First-principles data

Calculations on monoclinic Gd(OH)S [P2₁/m] with r2SCAN yield a largest spin moment within a sphere of 6.89 μB.
Calculations on Sc5AuZn4 [P4/mmm] with r2SCAN yield a permittivity at 633 nm (ε1) of 0.18 and a permittivity at 633 nm (ε2) of 15.
Calculations on the (101̄1) rhombohedral In₃VO₆ surface [R3̄] (terminated by a half layer of O over O and In and, on the other side, terminated by a half layer of O over In, O and InO₂) with r2SCAN yield a mean surface energy of 1.26 J/m² and a mean tensile surface stress averaged over directions of 1.0 N/m.
Calculations on triclinic C₂₂H₃₀O₄S₂Si₂ [P1̄] with r²SCAN+rVV10 yield an energy above hull of 332 meV/atom, a cohesive energy of 4.58 eV/atom and a density of 1.35 g/cm³.
Calculations on trigonal InGeTe₃ [P3̄1m] with r²SCAN+rVV10 yield an exfoliation energy of 16.7 meV/Å², an exfoliation energy of 74 meV/atom, a layer ionisation energy of 5.54 eV and a layer electron affinity of 4.22 eV.
With PET-OMat-S+D3(BJ) (machine-learned potential), we obtain for tetragonal MgHgTe₂ [P4̄m2] (-1% biaxial strain in the (001) plane) a volume of 33.8 Å³/atom.
Calculations on a film of NaCl (100) (Fm3̄m) on Ca₄P₂O (001) (I4/mmm) with r²SCAN+rVV10 yield a work of separation of 0.381 J/m², a shortest distance across of 2.83 Å and an interface dipole of -0.422 eV.
Calculations on a substitutional tellurium impurity at the antimony site (Te_Sb) in α-silver antimony sulfide [C2/c] with HSE06 yield a transition level above valence band (+1/-1) of 1.12 eV and a transition level below conduction band (+1/-1) of 1.00 eV.
Calculations on the (101̄0) Laves phase U₂Fe₃Ge surface (terminated by 2 Ge over 2 Fe) with r2SCAN yield a work function of 4.73 eV.
Calculations on a dilute In solute in Y2BiO2 [I4/mmm] with r2SCAN (remark: it replaces Bi; with a chemical potential of -0.93 eV for the replaced atom) yield a heat of solution from its element of 0.19 eV.
With r2SCAN, we obtain for orthorhombic MgHf₅Zn₆ [Immm] an interband ε2 (3 eV) of 15 and an interband ε2 (5 eV) of 6.3.
Calculations on monoclinic In₂NpBr₈ [C2/m] with r²SCAN+rVV10 yield a site moments (Np) of 2.96 μB.
Calculations on tetragonal Ga₂SiTe [I4̄2d] with r²SCAN and r²SCAN+rVV10 (remark: signs depend on the cell's orientation) yield a Pockels coefficient (r41) of 3.67 pm/V and a Pockels coefficient (r63) of 3.67 pm/V.
Calculations on I4/mmm TiAl3(101) on Cmcm CaSO4(001) with r²SCAN+rVV10 with HSE06 band edges (remark: this method failed a lab check: a barrier's change between two metals on one substrate) yield an electron barrier of 2.53 eV and a hole barrier of 5.69 eV.
With r2SCAN, we obtain for PdInF6 [P-1] a bulk modulus of 34 GPa.
Calculations on orthorhombic Ag₂HgGeO₄ [Fmm2] with r2SCAN yield a plasma frequency of 0.47 eV, a rms Fermi velocity of 2.17 ×10⁵ m/s, a resistivity times mean free path of 729 ×10⁻¹⁶ Ω m², a lowest plasma frequency of 0.35 eV, a highest plasma frequency of 0.61 eV and a resistivity times mean free path along best axis of 469 ×10⁻¹⁶ Ω m².
With r²SCAN+U, we obtain for orthorhombic Ba₂Pb₂YCu₃O₈ [P222₁] a calculated band gap of 0.85 eV.
Calculations on rhombohedral SrNi₄O₈ [R3̄m] with r²SCAN+rVV10 yield a volume of 12.6 Å³/atom.
Calculations on electrons as charge carriers in monoclinic Sn₃GeO₅ [P2₁] with HSE06 + spin-orbit coupling yield a Seebeck coefficient at 600 K (doping 1e+18 per cm³) of -624 μV/K, a Seebeck coefficient at 600 K (doping 1e+19 per cm³) of -426 μV/K, a Seebeck coefficient at 600 K (doping 1e+20 per cm³) of -236 μV/K and a Seebeck coefficient at 600 K (doping 1e+21 per cm³) of -96 μV/K.
Calculations on a substitutional cadmium impurity at the silver site (Cd_Ag) in orthorhombic Na₄AgF₅ [Immm] (in the growth that favours it most) with r²SCAN with HSE06 band edges (remark: further charges may be stable) yield a formation energy with Fermi level in mid gap of 1.78 eV.
Calculations on the (010) orthorhombic Ag₂AuGe surface [Pmm2] with r2SCAN (remark: perhaps lowered by a distortion) yield a surface energy of 0.70 J/m2.
Calculations on gillespite (BaFeSi₄O₁₀) with r²SCAN+U yield a mean spins with what they induce (Fe) of 4 μB.
Calculations on thortveitite (scandium disilicate) [C2/m] (at 300 K) with r2SCAN yield a lattice thermal conductivity of 9.8 W/(m K), an isotopically pure lattice thermal conductivity of 9.8 W/(m K), a lattice thermal conductivity in 100 nm grains of 6.4 W/(m K), a lattice thermal diffusivity of 4.1 mm²/s, an isochoric heat capacity of 2.39 MJ/(m³ K) and a heat capacity weighted anharmonic linewidth percent of frequency of 1.8. Measurements on it find a thermal conductivity of 9.3 W/(m K) (polycrystal, 295 K, steady-state thermoreflectance).
With r²SCAN + spin-orbit coupling, we obtain for electrons as charge carriers in tetragonal Sr₃Y₂O₆ [I4/mmm] a highest power factor over relaxation time (with a coefficient of at least 100 microvolt per K, 300 K) of 2.7 ×10¹⁰ W/(m K² s), a highest power factor over relaxation time (with a coefficient of at least 100 microvolt per K, 600 K) of 7.5 ×10¹⁰ W/(m K² s) and a highest power factor over relaxation time (with a coefficient of at least 100 microvolt per K, 900 K) of 17 ×10¹⁰ W/(m K² s).